Computed values

Within r²SCAN+U+rVV10, CsNaV2Cl8 [R-3] is found to have a hull distance of 82 meV atom⁻¹ and a density of 2.67 g/cm³.
monolayer BiOBr on Nb(110) was studied in r²SCAN+rVV10, where its ideal work of separation (unrelaxed) equals 0.700 J/m^2, its interlayer distance equals 2.737 Å, its WF of the contact equals 4.686 eV and its ΔE_vac on adding the sheet equals -0.471 eV.
Within r2SCAN, AlTi₆Sb₂ [P-62m, hexagonal] is found to have a ħω_p (intraband, unscreened) of 1.47 eV, a lowest principal unscreened plasma frequency of 1.08 eV, an energy of the lowest-lying plasmon of 17.27 eV, a solar absorptance of an opaque sample of 45 %, a visible light transmission (VLT) through a 10 nm film of 28 % and a width of the hyperbolic frequency range of 0.00 eV.
A Sc-on-Hf substitution in HfRbF₅ [Cmce, orthorhombic] was studied in r²SCAN with HSE06 band edges, where its (+1/0) charge transition level below the CBM equals 8.33 eV, its (0/-1) charge transition level above the VBM equals 1.76 eV and its (0/-1) charge transition level below the CBM equals 7.36 eV.
InZn₅Hf₆ [Immm, orthorhombic] was studied in r2SCAN, where its real part of the dielectric constant at a wavelength of 633 nm equals -0.07 and its imaginary relative permittivity (2nk) at 633 nm equals 19.
Within r²SCAN+rVV10, Fm-3m Pt(100) on Pbcn MgTe2O5(110) is found to have a closest atomic contact across the interface of 2.08 Å and an interfacial dipole shift of -0.02 eV.
Mg₂K₂AsP [P2₁/m, monoclinic] ((2,2) superlattice) was studied in PBEsol, where its static dielectric constant equals 11.6.
Ag3GeTe4 [I-42m] was studied in r²SCAN+rVV10, where its D(E_F) equals 0.59 per eV per atom.
Si₂AsN₃ [P2₁, monoclinic] was studied in r2SCAN (remark: doubtful: the cell and its end members may not have kept one structure), where its E_mix (ref. SiN₂ and SiAs₂, both Pa-3) equals 324.9 meV atom⁻¹.
Within r²SCAN+rVV10, Ba₂SiSe₄ [P2₁/m, monoclinic] (at 600 kelvin) is found to have a frequency ω at which the normalized cumulative κ_L reaches 50% of 29 cm-1 and a frequency ω at which the normalized cumulative κ_L reaches 90% of 109 cm-1.
AlKCs₂Sb₂ [Ibam, orthorhombic] was studied in r²SCAN+rVV10, where its effective mass of holes in the c direction equals 0.66 m_e, its hole effective mass along [100] equals 1.2 m_e and its hole effective mass along [010] equals 5.4 m_e.
AgZrMgSc [P4mm, tetragonal] was studied in r2SCAN, where its R(450 nm) equals 63 %, its R(550 nm) equals 61 %, its R(633 nm) equals 66 % and its R(650 nm) equals 67 %.
A 2D sheet of VTi₂Se₆ [C2/m, monoclinic] (layer count 1) was studied in HSE06+D3(BJ), where its net magnetic moment μ equals 0.18 μ_B/atom.
Nb₂Se [C2/m, monoclinic] was studied in r2SCAN, where its compression modulus equals 126 GPa.
Within HSE06, LiO [P-62m, hexagonal] (under an applied pressure of 6 GPa) is found to have a calculated energy gap of 4.08 eV. In the lab, LiO (P63/mmc) at ambient pressure shows an optical gap of 3.0 eV (powder, 295 K, UV/Vis diffuse reflectance).
ZnCdSeS [P3m1, trigonal] was studied in r²SCAN+SOC, where its undoped Seebeck coefficient at 900 K in the density-of-states scattering model equals -908 uV/K.
A neutral Sr-on-Sb antisite in BaSrAgSb [F-43m] (32-atom cell, from the pure elements) was studied in PBEsol, where its formation energy equals 3.56 eV.
Within r2SCAN, a neutral Zn-site vacancy in Zn₄AgCa [F-43m, cubic] (24-atom cell, μ_i = μ_i(pure element)) is found to have a formation energy of 0.22 eV.
Within r2SCAN, Co₆Hf₅Sc [Cmmm, orthorhombic] is found to have an EFG V_zz (Sc) of -0.14 ×10²¹ V/m², an EFG asymmetry (Sc) of 0.22, a magnitude of the Sc quadrupole coupling constant of 0.721 MHz and a maximum scandium nuclear quadrupole resonance (NQR) frequency of 0.154 MHz.
ErHCl [R-3m, rhombohedral] was studied in r²SCAN+rVV10, where its imaginary part of the interband dielectric function at 0.5 eV equals 2.3, its imaginary part of the interband dielectric function at 0.75 eV equals 5.8, its imaginary part of the interband dielectric function at 1 eV equals 4.7, its imaginary part of the interband dielectric function at 1.25 eV equals 4.1, its imaginary part of the interband dielectric function at 1.5 eV equals 3.8 and its imaginary part of the interband dielectric function at 2 eV equals 5.0.
FeB₂ [R-3m, rhombohedral] (double counting: fixed, bands: pbesol, kelvin: 600) was studied in PBEsol+DMFT at 600 K with a fixed double counting, paramagnetic, where its charge gap of the paramagnetic DMFT solution equals 0.0 eV, its DMFT mass enhancement equals 2.19, its DMFT Sommerfeld coefficient per mole of formula units equals 17.9 mJ/(mol K²), its largest dynamically screened local magnetic moment along a single axis in the paramagnetic phase (DMFT) equals 0.85 μB and its highest DMFT-calculated instantaneous local moment along the quantization axis equals 1.90 μB.
AlCu₂Ti [Fm-3m, cubic] ((110) biaxial strain, ε_∥ = +2%, ε_⊥ = 0) was studied in PET-OMAD-S (machine-learned potential), where its minimum optical phonon frequency ω_min at the Γ point (imaginary modes negative) equals 113.3 cm-1.
Within PBEsol, Zn₅Ag [P4/mmm, tetragonal] is found to have a minimum optical phonon frequency ω_min at the Γ point (imaginary modes negative) of 45.58 cm-1.
The (10-11) facet of TiZrN₂ [R-3m, rhombohedral] (terminated by half a layer of Ti over N) was studied in r2SCAN, where its work function φ equals 3.30 eV.
tvalchrelidzeite (Hg₃SbAsS₃) was studied in r²SCAN+rVV10, where its distance between the nearest mercury and sulfur atoms equals 2.41 Å, its distance between the nearest antimony and sulfur atoms equals 2.46 Å and its distance between the nearest mercury and arsenic atoms equals 2.49 Å.
Within r²SCAN+U+rVV10, Ag2CoCl4 [I-42m] is found to have a net magnetization of 0.21 T.
Cs3Rb2PuO6 [C2/m] was studied in r2SCAN, where its volume equals 22.0 Å3/atom.
Ti₆O [P-31m, trigonal] was studied in r2SCAN, where its magnitude of the O quadrupole coupling constant equals 0.191 MHz and its maximum oxygen nuclear quadrupole resonance (NQR) frequency equals 0.057 MHz.
Within optB88-vdW, NbGeAs [I4mm, tetragonal] (remark: without LO-TO splitting) is found to have a highest phonon wavenumber at q = 0 (without LO–TO splitting) of 215 cm-1.
LaPt2Ge2 [P4/nmm] was studied in r2SCAN, where its worst-axis resistivity scaling figure of merit ρ_0 × λ equals 56.9 ×10⁻¹⁶ Ω m².
Mo₂EuTlO₈ [P4/nnc, tetragonal] (at 300 kelvin) was studied in r2SCAN, where its phonon frequency below which 50% of the heat is carried for a grain size of 100 nm equals 93 cm-1 and its phonon frequency below which 90% of the heat is carried for a grain size of 100 nm equals 327 cm-1.
Within mBJ, HfLa₂MgO₆ [R-3, rhombohedral] is found to have an orientationally averaged effective hole mass (harmonic average) of 1.299 m_e.